Computed values

| crystal | symmetry | system | theory | remark | result | experimental value |
|---|---|---|---|---|---|---|
| Mg2InAlF8 | C2/m | - | r2SCAN shifted to the HSE06 gap | - | threshold energy for direct absorption of 1 per micrometer 4.85 eV; calculated excess of the optical onset over the energy gap 0.20 eV; threshold energy for direct absorption of 10 per micrometer 4.85 eV; direct contribution to the absorption coefficient at 589 nm 0.00 per μm; η_max of an ideal 0.5 μm thick solar cell (direct transitions only) 0.0 % | - |
| paraelectric potassium dihydrogen phosphate | - | - | r2SCAN meta-GGA | - | electric field gradient (EFG) Vzz at potassium nuclei -1.09 ×10²¹ V/m²; asymmetry parameter of the electric field gradient at K 0.00; K quadrupolar coupling constant CQ (absolute value) 1.59 MHz; highest K NQR frequency 0.793 MHz; electric field gradient (EFG) Vzz at hydrogen nuclei 0.48 ×10²¹ V/m²; asymmetry parameter of the electric field gradient at H 0.15 | - |
| WSi2O7 | #5 | - | r2SCAN+rVV10 | - | calculated Eg^dir 2.60 eV | - |
| LaYCuGa | F-43m | - | r2SCAN meta-GGA | - | shear modulus 26.7 GPa; elastic modulus (E) 70.1 GPa; lateral contraction ratio ν 0.31; theoretical density 6.23 g/cm^3; bulk modulus −V(∂P/∂V) 63.0 GPa; universal anisotropy index A^U 0.01 | - |
| ZnFe2Mn | #123 | - | r2SCAN with spin–orbit coupling | - | spin magnetisation 2.00 T | - |
| Bi2AgSr | #129 | - | r2SCAN+rVV10 | - | perceptual lightness L* 66; CIELAB a* 29; yellowness (b*) 11; C* 31 | - |
| ordered Ta3Ga0.5Al0.5 | #148 | - | r2SCAN meta-GGA | - | electric field gradient (EFG) Vzz at tantalum nuclei 18.5 ×10²¹ V/m²; asymmetry parameter of the electric field gradient at Ta 0.54; Ta quadrupolar coupling constant CQ (absolute value) 1420 MHz; highest Ta NQR frequency 295 MHz; electric field gradient (EFG) Vzz at gallium nuclei -0.77 ×10²¹ V/m²; asymmetry parameter of the electric field gradient at Ga 0.00 | - |
| kyanite (Al2SiO5) | - | Al on the Si site, lattice site 2i, frac. coords [0.31, 0.29, 0.67] | HSE06 hybrid DFT | further charges may be stable | zero-phonon transition energy for electron capture by the q = 0 defect 6.69 eV; Franck–Condon shift for electron capture at charge 0 1.53 eV; avg. phonon energy (e⁻ capture at q = 0) 76 meV; HR factor S, lower limit (e⁻ capture, charge state 0) 20.0; classical electron capture barrier ΔEb (initial charge 0) 4.35 eV; photoluminescence peak energy for radiative recombination of a conduction-band electron with the defect in charge state 0 5.16 eV | - |
| Ru3Ca2O8 | #1 | Ir dopant on a Ru site (site 2 of 3), 1 in every 6 substituted | SCAN | doubtful: it includes the strain energy of another functional's geometry | substitutional energy 1.20 eV | - |
| NbFe | Pm-3m | - | r2SCAN meta-GGA | - | DOS within ~0.4 eV of EF 0.870 states/eV per atom; spin polarisation of the electronic states near the Fermi level 37.66 %; highest spin magnetic moment among all atomic sites 1.852 μB | - |
| In3AsSe2S | #31 | - | r2SCAN+rVV10 and r2SCAN | signs depend on the cell's orientation | piezo constant e15 -0.16 C m⁻²; piezo constant e24 -0.29 C m⁻²; piezo constant e31 0.08 C m⁻²; piezo constant e32 -0.15 C m⁻²; piezo constant e33 0.01 C m⁻² | - |
| In2Cu2NiAuZr2 | #115 | - | r2SCAN meta-GGA | - | mean atomic volume 16.9 Å³ per atom | - |
| MoW2Si2C5 | #156 | - | HSE06 hybrid DFT | - | mean atomic volume 11.7 Å³ per atom | - |
| AuPd3Ca6 | #11 | - | r2SCAN meta-GGA | - | Fermi-level DOS including spin-orbit effects 0.52 per eV per atom | - |
| SnTe5 | #12 | - | r2SCAN+rVV10 | - | density of states at the Fermi level 0.21 per eV per atom | - |
| PbBi2O4 | P21 | - | HSE06 hybrid DFT | - | isolated monolayer bandgap (HSE06) 2.60 eV | - |
| LuAsO4 (lutetium arsenate) | #141 | - | r2SCAN meta-GGA | - | optical dielectric constant 3.43; lattice contribution to the permittivity ε_latt 6.06; refractive index 1.85; optical birefringence 0.118; reflectance in the transparent region below the gap 0.089; optical polarizability 8.06 Å³ per formula unit | - |
| AlNbTi2C | #123 | - | r2SCAN meta-GGA | - | Ti–C nearest-neighbor distance 2.05 Å; Nb–C nearest-neighbor distance 2.20 Å; Nb–Al nearest-neighbor distance 2.90 Å | - |
| rock salt europium monoxide | - | - | vdW-DF-cx | - | isotropic shear modulus 69.9 GPa; isotropic Young's modulus 173 GPa; ν_iso 0.238; c11 239 GPa; c12 46.0 GPa; c13 46.0 GPa | C11 192 GPa (single crystal, 78 K, ultrasonic velocities), C12 42 GPa (ultrasonic velocity) |
| Ba3NiRu2O9 | P63/mmc | - | r2SCAN+U | - | largest magnetic moment from the spin density integrated over an atomic sphere 1.72 μB; energy of the most stable non-altermagnetic spin configuration with respect to the most stable altermagnetic one -3.3 meV per magnetic atom | - |
| NpFeCa2O6 | #2 | - | r2SCAN+U shifted to the HSE06 gap | - | refractive index n for 589 nm light polarised at 42° to the c axis 2.29; principal refractive index at 589 nm (46° from a) 2.39; refractive index for 589 nm light polarised at an angle of 42° to the b-axis 2.50 | - |
| Li3Tb2HoSe6 | C2/m | - | r2SCAN shifted to the HSE06 gap | 4f levels left out | calculated excess of the optical onset over the energy gap 1.14 eV; threshold energy for direct absorption of 10 per micrometer 3.53 eV; direct contribution to the absorption coefficient at 589 nm 0.00 per μm; η_max of an ideal 0.5 μm thick solar cell (direct transitions only) 0.9 % | - |
| germanium-III | - | - | HSE06 with spin–orbit coupling | - | intrinsic Seebeck coefficient at 600 K -315 μV K⁻¹; intrinsic Seebeck coefficient at 900 K -230 μV K⁻¹ | - |
| Im-3m K(110) on I41/amd ZrSiO4(100) | - | - | r2SCAN+rVV10 | this method failed a lab check: work of separation | work of separation 0.677 J m-2 | - |
| Be3ZnTe4 | #31 | H interstitial | r2SCAN, against HSE06's band edges | - | EC − ED 1.91 eV; acceptor ionisation energy (EA − EV) 0.70 eV; ionization energy of the deepest defect level, measured from the nearer band edge 0.70 eV; H⁺ interstitial formation energy at the valence band edge 1.50 eV | - |
| BiSb3Te6 | R3m | temperature: 600, bands: hse06, doping: 19 | r2SCAN's bands fitted to HSE06's (with spin-orbit coupling) | - | Eg used (HSE06+SOC, < 0 for band overlap) 0.07 eV | - |
| Pb2K6O5 | #2 | - | r2SCAN meta-GGA | - | Pugh's ratio B/G 1.77; longitudinal speed of sound 3.31 km/s; speed of sound (transverse waves) 1.88 km/s; average sound velocity 2.09 km/s; Debye temperature θD 219 K; amorphous limit of the lattice thermal conductivity 0.49 W/(m K) | - |
| IrCd2Na3O6 | #12 | - | r2SCAN meta-GGA | - | solar absorptance of an opaque sample 79 %; visible light transmission (VLT) through a 10 nm film 81 %; spectral width of the hyperbolic regime 0.64 eV; average interband dielectric loss factor ε″ over the 800–2500 nm band 4.0 | - |
| Ca2B2O5 (calcium pyroborate) | #14 | - | r2SCAN meta-GGA | - | frequency of the highest phonon mode 1479 1/cm; highest LO phonon frequency at Γ 1479 1/cm; average phonon frequency ⟨ω⟩ 524 1/cm; Debye temperature from the mean lattice vibrational frequency 1005 K; width of the largest phonon bandgap 176 1/cm; zero-point energy 97.4 meV/atom | - |
| ScHfRuRh | P4mm | - | r2SCAN meta-GGA | - | real part of the dielectric function at 633 nm -1.9; imaginary part of the dielectric function at 633 nm 15 | - |
| Rb2NiOs3O12 | C2 | - | r2SCAN meta-GGA | - | heat of formation -1.30 eV per atom | - |
| Co2Ni | Pnma | double counting: fixed, kelvin: 600 | PBEsol+DMFT at 600 K with a fixed double counting, paramagnetic | - | charge gap of the paramagnetic DMFT solution 0.0 eV; DMFT mass enhancement 2.10; linear specific-heat coefficient γ (DMFT, per f.u.) 54.4 mJ/(mol K²); largest long-lived local moment of the paramagnet along a single axis from dynamical mean-field theory 0.80 μB; maximum instantaneous local moment along a single axis (DMFT) 1.62 μB | - |